Simulation summary

| compound | space group | case | lab value | method | remark | result |
|---|---|---|---|---|---|---|
| tetragonal BaO₂ | - | - | refractive index = 1.85 (at 589 nm, greatest principal value) | r²SCAN | - | electronic permittivity 3.36; ionic permittivity 10.6; refractive index 1.83; birefringence 0.069; reflectance below the gap 0.086; electronic polarisability 5.23 Å³ per formula unit |
| tetragonal Ni₂NpSn₂ | #139 | - | - | HSE06 | - | magnetic moment 0.00 μB per atom |
| tetragonal At₂Co | #122 | - | - | r²SCAN | - | Neel temperature 135 K; mean field temperature 216 K; Curie Weiss temperature -220 K; magnon bandwidth 42 meV; fastest magnon speed 19 km/s; slowest magnon speed 12 km/s |
| tetragonal F₅MnRb₂ | #123 | - | ordered moment = 3.3 μB (for Mn, give or take 0.1, by neutron diffraction, on a powder) | HSE06 | - | sizes of the largest moments within atomic spheres (Mn) 3.29 μB |
| trigonal BaSi2 | P-3m1 | - | superconducting temperature = 6.8 K (EuGe2 type, high-pressure-synthesised form) | isotropic Eliashberg theory in PBEsol | - | superconducting temperature by isotropic Eliashberg theory 0.4 K |
| CaBPO5 | P3121 | holes | - | r2SCAN + SOC | - | Seebeck coefficient at 900 K (doping 1e+18 per cm³) 749 μV/K; Seebeck coefficient at 900 K (doping 1e+19 per cm³) 550 μV/K; Seebeck coefficient at 900 K (doping 1e+20 per cm³) 351 μV/K; Seebeck coefficient at 900 K (doping 1e+21 per cm³) 146 μV/K |
| Ba2SrSnS4 | Imma | - | - | r2SCAN+rVV10 | - | elastic constant (C44) 18.4 GPa; elastic constant (C55) 18.1 GPa; elastic constant (C66) 49.4 GPa |
| tetragonal Ir₉V₂Zn | #123 | substitutional copper impurity at the zinc site, 1 in 4 | - | r²SCAN | - | density of states within about 0.4 eV of the Fermi level 0.739 states/eV per atom |
| orthorhombic C₄CoLa₂ | #72 | - | - | r²SCAN | - | volume 15.1 Å³ per atom |
| columbite-type O₆V₂Zn | - | electron transport | - | HSE06 + SOC | - | Seebeck coefficient at 900 K (doping 1e+18 per cm³) -834 μV/K; Seebeck coefficient at 900 K (doping 1e+19 per cm³) -636 μV/K; Seebeck coefficient at 900 K (doping 1e+20 per cm³) -438 μV/K; Seebeck coefficient at 900 K (doping 1e+21 per cm³) -244 μV/K |
| Hg2SnSiAs4 | I-4 | at 300 K | - | r2SCAN+rVV10 | - | lattice thermal conductivity within one 100 nm grain (a) 0.69 W/(m K); lattice thermal conductivity within one 100 nm grain (b) 0.69 W/(m K); lattice thermal conductivity within one 100 nm grain (c) 0.58 W/(m K) |
| cubic AlMn | #221 | substitutional zinc impurity at the manganese site, 1 in 16 | - | r2SCAN+rVV10 | - | density of states within about 0.4 eV of the Fermi level 0.494 states/eV per atom; spin polarisation near the Fermi level -38.92 %; net spin moment of the cell 47.6 μB; largest spin moment on one atom 3.390 μB |
| tetragonal F₃OV | #88 | - | F3OV (phase not stated): density = 2.459 g/cm³ (293 K, pycnometry) | r²SCAN | - | density 3.18 g/cm³; energy above competing phases 5 meV/atom; cohesive energy 4.88 eV/atom |
| triclinic CsO₂PS | #2 | - | - | r2SCAN+rVV10 | - | gap slope with pressure 117 meV/GPa; computed gap slope with log volume -2.16 eV; computed least direct gap slope with log volume -2.16 eV; hydrostatic bulk modulus 18.5 GPa |
| tetragonal CuVZn | #107 | - | - | r²SCAN | metallic, and in good metals electrons carry most of the heat | bulk over shear modulus 1.96; longitudinal sound speed 5.32 km/s; transverse sound speed 2.93 km/s; mean sound speed 3.27 km/s; Debye temperature 413 K; minimum lattice thermal conductivity 1.1 W/(m K) |
| monoclinic Cu₄K₂S₉Sc₄ | #12 | - | - | HSE06 | - | computed band gap 1.62 eV |
| monoclinic HgO₄Y₂ | #12 | - | - | r²SCAN | - | electron mass (at 14° from a) 0.82 m_e; electron mass (along b) 1.4 m_e; electron mass (at 14° from the normal to the ab plane) 4.1 m_e |
| rhombohedral Ca₂Ge₂Li₂Se₃Sr₂Te₄ | #166 | - | - | r2SCAN+rVV10 | - | density 4.54 g/cm³; energy above competing phases 73 meV/atom; cohesive energy 3.92 eV/atom; states at Fermi level 0.08 per eV per atom |
| orthorhombic Cl₄CuK₂Tl | #63 | - | - | r2SCAN+rVV10 | - | computed least direct gap with spin-orbit coupling 2.30 eV |
| trigonal Ni₂PdSb₆ | #162 | - | - | r²SCAN | - | shear modulus 54.0 GPa; Young's modulus 136 GPa; Poisson ratio 0.25; density 7.96 g/cm³; hydrostatic bulk modulus 91.9 GPa; universal anisotropy index 0.52 |
| Sr2PmPaS6 | P21/c | - | - | r2SCAN+rVV10 | 4f levels left out | energy above hull 0.0 meV/atom; density 4.66 g/cm³; formation energy with spin-orbit coupling -2.226 eV/atom |
| NdRhGe2 | Cmcm | - | - | r²SCAN | - | interband ε2 (3 eV) 11; interband ε2 (5 eV) 8.9 |
| orthorhombic GaIn₅Y₆ | #65 | - | - | r²SCAN | - | resistivity times mean free path along worst axis 24.5 ×10⁻¹⁶ Ω m² |
| MnPd5Si | P4/mmm | - | - | LDA | - | formation energy -0.39 eV per atom |